First-principles data

At the r²SCAN level, Li2BaS2 (lithium barium sulfide) (space group I4/mmm) shows a theoretical smallest direct band-gap energy E_g,dir of 2.39 eV.
At the GGA-PBE level, Mg2CoH7 (magnesium cobalt hydride) (space group Fm-3m) shows a density ρ of 2.86 g/cm3, a signed distance to the hull of all other phases (positive above) of 125 meV/atom and an atomisation energy per atom of 2.48 eV atom⁻¹.
At the r²SCAN+D3(BJ) level, rocksalt BaS shows a hole conductivity effective mass (directional harmonic mean) of 0.589 m_e.
At the r²SCAN+U level, Li9Cr2F15 (lithium chromium fluoride) (space group P-1) shows an atomic volume of 9 A^3/atom.
According to PBE-D3, HF with O=C(O)C(Cl)(Cl)Cl as an additive (temperature 190 °C, pressure 500 Pa) (remark: the pressure is the additive's, beside 1,000 Pa of HF) has a transition-state energy with the helper on nitride of -0.63 eV, a proportion of the nitride etch rate attributable to the co-reactant of 0.55, an additive-assisted transition-state energy on oxide of 0.00 eV and a log₁₀ of the selectivity S for nitride of 4.38.
At the DD-RSH-CAM with spin-orbit coupling level, BaPoTeO6 (space group P-6c2) shows a theoretical band gap E_g of 4.6 eV.
At the GGA-PBEsol level, L12 NbZn3 (space group Pm-3m) (remark: without LO-TO splitting) shows a maximum zone-center phonon frequency (no LO-TO splitting) of 249 cm-1.
At the r²SCAN level, CsCu4TeSe2 (space group P4/nmm) shows a density ρ of 6.31 g/cm3, a signed distance to the hull of all other phases (positive above) of 25 meV/atom, an atomisation energy per atom of 3.36 eV atom⁻¹ and a N(E_F) of 0.34 per eV per atom.
According to r²SCAN+rVV10, SbSeBr (space group F-43m) has a hole effective mass in the heaviest direction of 3.256 m_e, a splitting between the top two valence bands at the VBM of 0.24 eV and a limited electron density-of-states effective mass of 0.99 m_e.
According to r²SCAN+rVV10, the (001) face of CuFe2S6 (copper iron sulfide) (space group P21212) (ISPIN = 1) has a specific surface energy of 0.6 J m⁻².
According to PBE+D3(BJ), a 2D sheet of β-GaTe (1 monolayer) has a cleavage energy of 0.3 J m⁻².
At the PBE+D3 level, MgZn3S4 (magnesium zinc sulfide) (space group I-42m) shows a theoretical lowest direct bandgap of 2.448 eV. Experimentally, Zn0.75Mg0.25S (alloy, P63mc) has a band gap of 3.95 eV (film, 300 K, optical transmission).
At the HSE06, of the electrons alone, at long wavelengths level, MgBeTe2 (magnesium beryllium telluride) (space group I-42d) shows a birefringence of 0.017 and an optical index n of 2.439.
At the r²SCAN linear response level, BaOs2O6 (barium osmium oxide) (space group Amm2) shows a magnon bandwidth from linear-response theory of 386 meV, a θ_CW (linear response) of -1030 K and a spin-wave velocity (linear response) of 162.1 km s⁻¹.
According to r²SCAN, Mn2O3 (manganese oxide) (space group Pmma) has a maximum on-site magnetic moment of 3.85 μ_B, a spontaneous magnetization of 0.00 T, a magnitude of the spin polarization at the Fermi level of 0.0 % and an energetic preference for ferromagnetism over the lowest-lying alternative ordering of -58 meV per magnetic atom. Experiment gives Mn2O3 (Pbca) an ordered moment of 3.1 μB (for Mn, 2 K, neutron powder diffraction).
At the r²SCAN level, RaBaNb2O7 (space group Cmc21) shows a density ρ of 6.53 g/cm3, a signed distance to the hull of all other phases (positive above) of 16 meV/atom and an atomisation energy per atom of 6.43 eV atom⁻¹.
At the r²SCAN level, the Yb-Ag-Pb compound YbAgPb (space group P-62m) shows a net spin moment of 0.0 μB per atom.
At the r²SCAN level, KAl(CN2)2 (space group I41/acd) (remark: with a line 94% as strong at 201 cm⁻¹) shows a frequency of the most intense Raman mode in the 120–400 cm⁻¹ range of 177 cm-1.
At the GGA-PBE level, Li2IBr (space group R3) shows a modulus of elasticity in shear of 2.6 GPa and a Young's modulus (Y) of 7 GPa.
At the HSE level, Ga2AlN3 (space group Cmc21) shows a theoretical smallest direct band-gap energy E_g,dir of 4.02 eV, a density ρ of 5.23 g/cm3 and a signed distance to the hull of all other phases (positive above) of 1 meV/atom. Experiment gives Ga2AlN3 (alloy, P63mc) a band gap of 4.09 eV (film, photoluminescence peak).
At the PET-MAD-S 1.6 (machine-learned potential) level, the Ag-Cu-Al compound AgCu2Al (space group P-3m1) shows a frequency of the lowest Γ-point optical mode (negative values denote imaginary frequencies) of 73.04 cm-1.
According to SevenNet-l3i5+D3(BJ) (machine-learned potential), a 2D sheet of In4TeSeS2 (space group Cm) (2L) has a cleavage energy of 0.2 J m⁻².
According to GLLB-SC, marcasite FeS2 (space group Pnnm) (at 15 GPa) has a theoretical band gap E_g of 1.9 eV.
At the GGA-PBEsol level, GaAl2PAs2 (space group I-4m2) shows a frequency of the lowest Γ-point optical mode (negative values denote imaginary frequencies) of 77.53 cm-1, an average high-frequency dielectric constant of 10.26, a directionally averaged lattice thermal conductivity κ_L at 300 K of 28.04 W/(m K), a lattice thermal conductivity κ_⊥ (normal to c) at 300 K of 31.80 W/(m K), a directionally averaged lattice thermal conductivity at 300 K without isotope scattering of 28.43 W/(m K) and a directionally averaged long-wavelength refractive index of 3.203.